We ran HISS on a thin film exposing the (100) face of RuAl8 (roughly 13 Å in thickness, a {110} face of the cubic parent, outermost aluminum substituted with titanium) and found that its computed band gap E_g is 0.0 eV.
In the lab, Cs2TiI2Br4 (alloy, Fm-3m) shows an optical gap of 1.13 eV (indirect optical onset). We ran r2SCAN+rVV10 on tetragonal Cs2TiI2Br4 (I4/mmm) and found that its computed band gap E_g is 1.3 eV.
We ran HSE06 on a random solid solution of BPAs (36.9% As) (F-43m) and found that its computed band gap E_g is 1.9 eV.
When LuBiC3N6 (R3) is calculated with HSE06, the computed band gap E_g is 3.9 eV.
We ran HSE06 on tetragonal NaSr2CmTi4O12 (P-42m) and found that its computed band gap E_g is 3.4 eV.
When trigonal Cr2NbTe6 (P-31m) is calculated with r2SCAN+rVV10 (remark: not the ground state), the computed band gap E_g is 0.0 eV.
We ran HISS on TaVIr6Al4 (I4/mmm) and found that its computed band gap E_g is 0.0 eV.
We ran HSE12s on a (11-20)-oriented surface of rhombohedral Hf3ZrN3 (R3m) (8.0 Å thick film) and found that its computed band gap E_g is 0.0 eV.
Measurements on YOF (R-3m) find a band gap of 7.2 eV (powder). When tetragonal yttrium oxide fluoride is calculated with GLLB-SC, the computed band gap E_g is 8.7 eV.
We ran r2SCAN on Fr2RbBiF6 (P21/c) and found that its computed band gap E_g is 5.3 eV.
When cubic Mn5GaS8 (F-43m) is calculated with HSE06, the computed band gap E_g is 0.0 eV.
When CsLiHgBr4 (P21/m) is calculated with HSE06, the computed band gap E_g is 3.4 eV.